First-principles data

MACE-MPA-0 (machine-learned potential) predicts that L12 Pd3Cu has a min. optical phonon freq. at Γ (imag. as negative) of 132.1 cm-1.
r2SCAN predicts that orthorhombic Mg2NiZn (Imm2) has an imaginary part of the dielectric constant due to interband transitions at 0.5 eV of 51, an imaginary part of the dielectric constant due to interband transitions at 0.75 eV of 27, an imaginary part of the dielectric constant due to interband transitions at 1 eV of 23, an imaginary part of the dielectric constant due to interband transitions at 1.25 eV of 17, an imaginary part of the dielectric constant due to interband transitions at 1.5 eV of 20 and an imaginary part of the dielectric constant due to interband transitions at 2 eV of 24.
r2SCAN+rVV10 predicts that Sr3TiSiO7 (I4mm) has a volume per atom of 12 Å³ per atom.
r2SCAN predicts that hexagonal Ta2CAs (P6_3/mmc) has a stiffness matrix element C11 of 371 GPa, a stiffness matrix element C12 of 129 GPa, a stiffness matrix element C13 of 172 GPa, a stiffness matrix element C33 of 411 GPa and a stiffness matrix element C44 of 181 GPa.
HSE06 gives magnesium on the gallium site complexed with magnesium on the gallium site in zinc-blende GaP (F-43m) a binding energy of the complex (Fermi energy at the valence band edge, energy released on pairing) of 0.03 eV, a binding energy of the complex (Fermi energy at mid-gap, energy released on pairing) of -0.34 eV, a binding energy of the complex (Fermi energy at the conduction band edge, energy released on pairing) of -0.34 eV and a binding energy of the complex (neutral pair from neutral constituents, energy released on pairing) of 0.03 eV.
r2SCAN predicts that monoclinic Sn2As5 (C2/m) has a K_0 of 16 GPa.
RPBE gives delta-MoN (P6_3mc) a shear modulus of a randomly oriented polycrystal of 200 GPa, an E_iso of 496 GPa, an isotropic Poisson's ratio of 0.237, an elastic modulus C11 of 509 GPa, an elastic modulus C12 of 173 GPa and an elastic modulus C13 of 204 GPa. Experimentally, MoN (P63mc) has a shear modulus of 190 GPa (ultrasonic sound velocities).
r2SCAN+U+rVV10 gives a (011) slab of monoclinic Mn(H2PO4)2·2H2O (P2_1/c) (a half layer of H4O2 termination above O, PO, H, HO, O, a half layer of H4O2 and H) an onset of empty surface states below the bulk CB edge of 0.26 eV and a half the trace of the surface stress tensor (tensile positive) of 0.5 N/m.